Computed values

| compound | symmetry | system | theory | result | measured |
|---|---|---|---|---|---|
| cubic thallium hexachloroplatinate (100)/cubic lead selenide (100) interface | - | - | r2SCAN+rVV10 | work of separation 0.24 J m⁻²; minimum atom–atom distance between film and substrate 3.43 Å; interface dipole potential 0.14 eV | - |
| Co₂CuGe₂ | No. 156 | (0001) surface | r²SCAN | surface energy per unit area 1.3 J m⁻² | - |
| monazite-type strontium selenate | - | negative charge carriers (e⁻) | r2SCAN + spin-orbit coupling | maximum power factor per unit relaxation time (PF/τ) at room temperature 3.0 ×10¹⁰ W/(m K² s); maximum power factor per unit relaxation time (PF/τ) at 600 K 8.1 ×10¹⁰ W/(m K² s); maximum power factor per unit relaxation time (PF/τ) at 900 K 14 ×10¹⁰ W/(m K² s) | - |
| tetragonal Zr₂Ni(101)/cubic tantalum nitride (100) interface | - | - | r2SCAN+rVV10 | work of separation 3.31 J m⁻²; minimum atom–atom distance between film and substrate 2.07 Å; work function difference (Zr₂Ni minus TaN) 0.660 eV | - |
| Mg₂C₃ (magnesium sesquicarbide) | No. 12 | mobile holes (h⁺) | r2SCAN + spin-orbit coupling | Seebeck coefficient S at room temperature and doping concentration 1e+18 cm⁻³ 581 μV K⁻¹; Seebeck coefficient S at room temperature and doping concentration 1e+19 cm⁻³ 383 μV K⁻¹; Seebeck coefficient S at room temperature and doping concentration 1e+20 cm⁻³ 190 μV K⁻¹; Seebeck coefficient S at room temperature and doping concentration 1e+21 cm⁻³ 87 μV K⁻¹ | - |
| InGaAlN₃ | No. 25 | - | r²SCAN | me* 0.18 m_e | - |
| Y₂TeSeH₂ | No. 187 | - | GGA-PBEsol | Debye characteristic temperature from elastic data 410.8 K | - |
| tetragonal dichromium boride | - | - | r²SCAN | volume per atom 9 Å³ per atom | volume = 9.67 Å³/atom (diffraction) |
| La3ZrSb5 | P63/mcm | - | r2SCAN+rVV10 | reflectance (λ = 450 nm) 48 %; reflectance (λ = 550 nm) 49 %; reflectance (λ = 633 nm) 50 %; reflectance (λ = 650 nm) 51 % | - |
| LaYO₃ (lanthanum yttrium oxide) | No. 11 | negative charge carriers (e⁻) | r2SCAN + spin-orbit coupling | Seebeck coefficient S at T = 600 K and doping concentration 1e+18 cm⁻³ -530 μV K⁻¹; Seebeck coefficient S at T = 600 K and doping concentration 1e+19 cm⁻³ -334 μV K⁻¹; Seebeck coefficient S at T = 600 K and doping concentration 1e+20 cm⁻³ -152 μV K⁻¹; Seebeck coefficient S at T = 600 K and doping concentration 1e+21 cm⁻³ -40 μV K⁻¹ | - |
| SrPt₄As₆ | No. 15 | mobile holes (h⁺) | HSE06 + spin-orbit coupling | maximum power factor per unit relaxation time (PF/τ) at room temperature 15 ×10¹⁰ W/(m K² s); maximum power factor per unit relaxation time (PF/τ) at 600 K 34 ×10¹⁰ W/(m K² s); maximum power factor per unit relaxation time (PF/τ) at 900 K 45 ×10¹⁰ W/(m K² s) | - |
| Ag₆PtCl₁₂ | No. 148 | - | r2SCAN+rVV10 | first-neighbor distance r(Pt–Cl) 2.33 Å; first-neighbor distance r(Ag–Cl) 2.49 Å | - |
| Sr₃LuCrO₆ | No. 167 | - | r2SCAN+U | antiferromagnetic ordering temperature 9.2 K; mean-field ordering temperature 25 K; Curie-Weiss temperature θCW -29 K; energy span of the magnon dispersion 4.5 meV; largest spin-wave velocity 3.6 km s⁻¹; magnon velocity (minimum) 0.74 km s⁻¹ | - |
| Ag₂PtCu₄Al₃ | No. 156 | - | EAM (force field) | frequency of the lowest Γ-point optical mode (negative values denote imaginary frequencies) 22.68 cm⁻¹ | - |
| tetragonal copper aluminum diselenide (110)/tetragonal magnesium germanium phosphide (110) interface | - | - | r2SCAN+rVV10 | work of separation 1.57 J m⁻²; d_min across the interface 2.22 Å; interface dipole energy 0.21 eV | - |
| ScI₃ (scandium iodide) | No. 148 | 600 K | r2SCAN+rVV10 | κL along a in a single 100 nm grain 0.72 W/mK; lattice thermal conductivity κL of an individual 100 nm crystallite along the b axis 0.72 W/mK; intragranular κ_lat along the c axis (grain size 100 nm) 0.24 W/mK | - |
| LiAgPd₂F₆ | No. 146 | - | r2SCAN shifted to the HSE06 gap | absorption threshold for vertical transitions at α = 1 μm⁻¹ 3.74 eV; calculated absorption onset energy minus bandgap 0.08 eV; absorption threshold for vertical transitions at α = 10 μm⁻¹ 3.80 eV; direct optical absorption coefficient α at λ = 589 nm 0.00 per μm; η_max of an ideal 0.5 μm thick solar cell (direct transitions only) 0.4 % | - |
| wurtzite gallium nitride | - | temperature: 300, grain: 20 | r²SCAN | lattice thermal conductivity along the c axis at room temperature (BTE, r2SCAN) 232.16 W/mK | thermal conductivity = 200 W/(m K) (along c) |
| RhAl8 | I4/mmm | - | r²SCAN | N_4d(EF) of Rh in states/(eV·Rh atom) 0.62; N_3p(EF) of Al in states/(eV·Al atom) 0.31 | - |
| SrCaCuO₃ | No. 44 | - | r²SCAN | ΔEf -2.3 eV atom⁻¹ | - |
| SrY₂O₄ (strontium yttrium oxide) | No. 63 | Mg at the Y position (Mg_Y) | r2SCAN with HSE06 band edges | (0/−) level relative to the valence band maximum 1.35 eV; (0/−) level's depth below the conduction band minimum 3.35 eV | - |
| InSb₃STe₅ | No. 8 | - | HSE06+D3 | calculated lowest direct band-gap energy E_dir 0.779 eV | - |
| wurtzite zinc oxide | - | -1.2% (101̄0) biaxial strain | MACE-MPA-0 (machine-learned potential) | frequency of the lowest Γ-point optical mode (negative values denote imaginary frequencies) 91.45 cm⁻¹ | - |
| tetragonal AGGS | I-4, No. 82 | Ag-site Pr | r2SCAN with HSE06 band edges | zero-phonon line energy E_ZPL for capture of a hole by the defect with charge +1 1.81 eV; lattice relaxation energy for hole capture by the +1 charge state 1.15 eV; average phonon energy for hole capture in charge state +1 21 meV; classical hole capture barrier (q = +1) 0.09 eV; emission peak energy for radiative hole capture in charge state +1 0.66 eV; emission bandwidth at room temperature for hole capture by a center of charge +1 0.59 eV | - |
| YCoFeSi₂ | No. 119 | - | LAK | ΔEf -0.4 eV atom⁻¹ | - |
| Y₇BiP₅ | No. 63 | - | r2SCAN+rVV10 | ΔEf -1.7 eV atom⁻¹ | - |
| Mg6GaSn | Amm2 | - | r²SCAN | calculated band gap including spin-orbit coupling 0.00 eV | - |
| PtO₂ (platinum dioxide) | No. 166 | - | HSE06+BSE | lowest bright exciton energy 3.478 eV; refractive index at λ = 589 nm from the Bethe–Salpeter equation 2.889 | - |
| Cd₂SeS | No. 122 | - | r2SCAN+rVV10 and r2SCAN | max. longitudinal piezo coefficient e 0.32 C/m2; max. longitudinal piezo coefficient d 6.9 pC/N; maximum shear piezoelectric charge constant 12.0 pC/N; magnitude of dh 0.0 pC/N; maximum longitudinal piezoelectric voltage coefficient g33* 79.4 mV m/N; maximum k_t² 1.3 % | - |
| SrAg₈Zn₄ | No. 139 | - | r²SCAN | C11 139 GPa; C12 57.8 GPa; C13 62.0 GPa; C33 132 GPa; C44 16.7 GPa; C66 24.3 GPa | - |
| Ca₃Sc₂O₇ | No. 139 | - | r²SCAN | volume per atom 14 Å³ per atom | - |
| α-aluminium oxyhydroxide | - | - | PBE0 | calculated Eg 8.4 eV | - |